B3 BeTe by GGA-PBEsol -> αV/3 (300 K) 7.332 10⁻⁶/K, thermodynamic Grüneisen parameter γth at 300 K 0.860, isobaric heat capacity at 300 K 41.30 J/(mol K), third-law entropy at 298.15 K 52.70 J/(mol K); vs measured: linear thermal expansion coefficient 7.66 10⁻⁶/K (300 K, handbook value)
FeNbMo2Se8 in Pmm2 by PBEsol+DMFT at 600 K with a fixed double counting -> share of the density of states projected onto magnetic ions at the poorer gap edge in dynamical mean-field theory (0 if there is no gap or a wide band sets it) 0.0 %, electronic heat capacity coefficient by DMFT 8.4 mJ/(mol K²)
rock-salt ScN, P = 1.5 GPa by PET-OMAD-S (machine-learned potential) -> αV/3 (300 K) 7.971 10⁻⁶/K, thermodynamic Grüneisen parameter γth at 300 K 1.691, isobaric heat capacity at 300 K 37.64 J/(mol K), third-law entropy at 298.15 K 29.20 J/(mol K); vs measured: ScN (Fm-3m) at ambient pressure: linear thermal expansion coefficient 8.1 10⁻⁶/K (Debye-Scherrer X-ray diffraction), heat capacity 37 J/(mol K), standard entropy 29.7 J/(mol K) (298.15 K)
tetragonal Ru2SrP2 in I4/mmm, No. 139 by PET-OMAD-S (machine-learned potential) -> lowest q = 0 optical phonon frequency ν_opt (minus sign if imaginary) 100.5 cm^-1, αV/3 (300 K) 11.58 10⁻⁶/K, thermodynamic Grüneisen parameter γth at 300 K 1.206, isobaric heat capacity at 300 K 112.15 J/(mol K), third-law entropy at 298.15 K 141.60 J/(mol K)
monoclinic NbAcRa2O6 in C2/m, No. 12 by PBEsol, harmonic -> PBEsol first phonon gap edge ratio (upper/lower, 1 if gapless) 1.13, harmonic ZPVE at the GGA-PBEsol level 45.1 meV/atom, vibrational entropy at 298 K (PBEsol) 309 J/(mol K)
rock-salt LiF, P = 10 GPa by GGA-PBE -> αV/3 (300 K) 19.81 10⁻⁶/K, thermodynamic Grüneisen parameter γth at 300 K 1.490, isobaric heat capacity at 300 K 39.40 J/(mol K), third-law entropy at 298.15 K 30.46 J/(mol K); vs measured: LiF (Fm-3m) at ambient pressure: linear thermal expansion coefficient 34 10⁻⁶/K (from volume expansion, one third of beta), Grüneisen parameter 1.63 (298 K), heat capacity 41.6 J/(mol K) (298.15 K, evaluated compilation); LiF (cubic, Fm-3m) at ambient pressure: standard entropy 35.9 J/(mol K) (298 K)
CsBaI3 in P4/nmm by r²SCAN+rVV10, harmonic -> ratio of upper to lower edge energy of the lowest-energy phonon gap with the r2SCAN meta-GGA (taken as 1 if gapless) 1, zero-point energy EZP from r2SCAN phonons 11.6 meV/atom, r2SCAN vibrational entropy at 298 K 282.5 J/(mol K), harmonic vibrational heat capacity at 298 K calculated with r2SCAN 123.5 J/(mol K)
orthorhombic MgCl2 in Pnnm, No. 58 by a learned potential, harmonic, at constant volume, on a structure that the potential relaxed and DFT didn't -> harmonic heat capacity at 298 K by a learned potential 68.7 J/(mol K); vs measured: MgCl2 (R-3m): heat capacity 71.4 J/(mol K) (298.15 K, evaluated compilation)
orthorhombic PbS in Pnma, No. 62 by a learned potential, harmonic, on a structure that the potential relaxed and DFT didn't -> first phononic band gap edge ratio from a machine-learned interatomic potential (upper/lower, 1 when there is no gap) 1.16, zero-point energy from a machine-learned potential 24.3 meV/atom, harmonic lattice entropy at 298 K from ML force field phonons 85.2 J/(mol K); vs measured: PbS (Fm-3m): standard entropy 91.2 J/(mol K) (298.15 K, evaluated compilation)
hexagonal Zn5Y in P6/mmm, No. 191 by PET-OMAD-S (machine-learned potential) -> lowest q = 0 optical phonon frequency ν_opt (minus sign if imaginary) 78.86 cm^-1, αV/3 (300 K) 18.29 10⁻⁶/K, CTE perpendicular to c at 300 K 22.21 10⁻⁶/K, linear thermal expansivity along c at 300 K 10.44 10⁻⁶/K, thermodynamic Grüneisen parameter γth at 300 K 1.973, isobaric heat capacity at 300 K 148.02 J/(mol K)
Ti2AlB2 in P-6m2 by PBEsol, quasi-harmonic to first order, at constant pressure -> constant-pressure heat capacity at 300 K calculated with PBEsol 90.0 J/(mol K)
cubic Zr4CN3 in Pm-3m, No. 221 by PET-OMAD-S (machine-learned potential) -> αV/3 (300 K) 6.400 10⁻⁶/K, thermodynamic Grüneisen parameter γth at 300 K 1.661, isobaric heat capacity at 300 K 156.40 J/(mol K), third-law entropy at 298.15 K 145.76 J/(mol K)
rhombohedral SnCoF6 in R-3, No. 148 by PBEsol, harmonic -> upper edge of the PBEsol phonon spectrum 593 cm^-1, GGA-PBEsol frequency of the leading phonon instability (negative, 0 if absent) 0 cm^-1, minimum PBEsol ω_opt at Γ (< 0 if imaginary) 111 cm^-1, constant-volume heat capacity at 298 K (PBEsol, harmonic approximation) 169.6 J/(mol K)
LiPbBr3 in R3c by PET-MAD, harmonic (on a structure that the potential relaxed and DFT didn't) -> first phononic band gap edge ratio from a machine-learned interatomic potential (upper/lower, 1 when there is no gap) 1.12, zero-point energy from a machine-learned potential 18.9 meV/atom, harmonic lattice entropy at 298 K from ML force field phonons 238.0 J/(mol K), harmonic heat capacity at 298 K by a learned potential 121.5 J/(mol K)
monoclinic AlB3N4 in Cm, No. 8 by GGA-PBEsol -> αV/3 (300 K) 2.569 10⁻⁶/K, thermodynamic Grüneisen parameter γth at 300 K 0.914, isobaric heat capacity at 300 K 87.92 J/(mol K), third-law entropy at 298.15 K 46.192 J/(mol K)
tetragonal TcMgP in P4/nmm, No. 129 by r²SCAN, quasi-harmonic to first order, at constant pressure, with the electrons' part, if any -> CP (r²SCAN, T = 300 K) 68.4 J/(mol K)